With DFT-r2SCAN, we obtain for Mg5Ni9P7 [P-6] an elastic stiffness C11 of 245 GPa, an elastic stiffness C12 of 97.1 GPa, an elastic stiffness C13 of 103 GPa, an elastic stiffness C33 of 209 GPa and an elastic stiffness C44 of 54.2 GPa. Calculations on Hf$_{4}$Ni$_{3}$Cu [Pmm2] with DFT-r2SCAN yield an average volume per atom of 16.2 Å³ per atom. Calculations on NH4NO3 [P-421m] with r2SCAN+rVV10 yield a formation enthalpy of -0.56 eV per atom. Experiment gives it a formation enthalpy of -363 kJ/mol (II, 291 K). With r2SCAN+rVV10 with HSE06 band edges, we obtain for F vacancy in SnNbF7 [P21/m] (site 2e at 0.38 0.25 0.42, in the growth that favours it most) (remark: By its imaginary polar vibration the perfect crystal would distort at 0 K, and these numbers are for the undistorted form) an E$_{f}$(q = +1, E$_{F}$ = E$_{VBM}$) of -2.67 eV, an E$_{f}$(q = 0, E$_{F}$ = E$_{VBM}$) of 0.67 eV and an E$_{f}$(q = -1, E$_{F}$ = E$_{VBM}$) of 4.79 eV. With r2SCAN+D3(BJ), we obtain for HfO2 [P-3m1] (remark: without LO-TO splitting) a highest Γ-point phonon frequency of 568 cm^-1. Experiment gives HfO2 (P21/c) a highest zone-centre phonon of 773 cm⁻¹ (Raman scattering). With r2SCAN+U, we obtain for Sr$_{3}$MnO$_{5}$ [I4/mcm] a distance to the convex hull of 130 meV per atom and a ρ$_{calc}$ of 4.97 g cm⁻³. Calculations on a W$_{4}$CoNiB$_{4}$(010) slab [Pmmm] (nonmagnetic calculation) with DFT-r2SCAN yield a surface energy γ of 3.41 J/m². With DFT-r2SCAN, we obtain for Sr$_{4}$MgTi$_{3}$O$_{12}$ [Im-3m] a T$_{MF}$ of 188 K, a Curie–Weiss temperature of 182 K and a total magnon bandwidth W$_{mag}$ of 994 meV. Calculations on SrLaN$_{4}$ [C2] with DFT-r2SCAN yield a number of electrons in occupied 5d states per La atom of 1.8, an occupied La 5d band center relative to the Fermi level of -3.72 eV, a number of electrons in occupied 4f states per La atom of 0.3, an occupied La 4f band center relative to the Fermi level of -2.09 eV, a number of electrons in occupied 2p states per N atom of 3.6 and an occupied N 2p band center relative to the Fermi level of -5.75 eV. With MACE-MPA-0 (machine-learned potential), we obtain for PbCdSn$_{2}$Se$_{4}$ [P2/m] a Voigt–Reuss–Hill shear modulus of 18.77 GPa, an E$_{VRH}$ of 49.83 GPa, a Poisson's ratio (Hill) of 0.327, an isotropic aggregate V$_{P}$ of 3.319 km s⁻¹, a polycrystalline shear wave velocity of 1.682 km s⁻¹ and a θ$_{D}$ from elastic constants of 186.4 K. With r2SCAN with HSE06's shift, we obtain for amorphous Ge17In12Ag5Te66 (remark: a learned potential made the glass; this method failed a lab check: Tauc gap, between like materials) a calculated Tauc-plot optical bandgap of 0.585 eV. With r2SCAN+U, we obtain for CoBO$_{3}$ [P-1] a calculated smallest valence-to-conduction band separation at the same k-point of 2.03 eV.